DFT results

According to r²SCAN+rVV10 with HSE06 band edges, Sn vacancy in Pb3SnTe4 in P4/mmm has a charge-state transition level (0/-) referenced to the VBM of 0.00 eV, a charge-state transition level (0/-) under the CBM of 0.65 eV, a charge-state transition level (-/2-) referenced to the VBM of 0.00 eV and a charge-state transition level (-/2-) under the CBM of 0.65 eV.

At the r2SCAN level, Pb substituting for Al in Heusler TiCo2Al in Fm-3m (1 in 8) shows an a of 5.848 Å, a doped-site bond distance d_avg, averaged over the 8 nearest neighbours of 2.625 Å and a volume change per atom of 2.534 %.

At the GW (G0W0@r²SCAN) level, Sn3PO4F3 in R3, No. 146 shows a theoretical direct band gap of 6.27 eV, a Z_VBM of 0.80, a quasiparticle weight at the conduction band minimum of 0.83, a theoretical E_gap with SO coupling of 6.16 eV and a theoretical direct band gap with SOC of 6.21 eV. In the lab, it shows an optical gap of 4.31 eV (at room temperature, by diffuse reflectance, on a powder) and a band gap of 4.31 eV (powder, 295 K, diffuse reflectance).

At the r²SCAN + spin-orbit coupling level, OsSi2 in C2/m, No. 12 (remark: The undoped crystal's own electrons and holes change the coefficient by 10 μV/K or more up to 10²⁰ per cm³ at 300 K, up to 10²⁰ at 600 K and up to 10²¹ at 900 K, and the second set's often at heavier doping and lower temperature too. Those values hang on the overlap, and on giving electrons and holes the same relaxation time. HSE06 gives these bands a gap of 0.24 eV) shows a Seebeck coefficient S of the undoped material at 300 K along the principal axis of lowest conductivity of -30 μV K⁻¹, a Seebeck coefficient S of the undoped material at 600 K along the principal axis of lowest conductivity of -53 μV K⁻¹ and a Seebeck coefficient S of the undoped material at 900 K along the principal axis of lowest conductivity of -61 μV K⁻¹.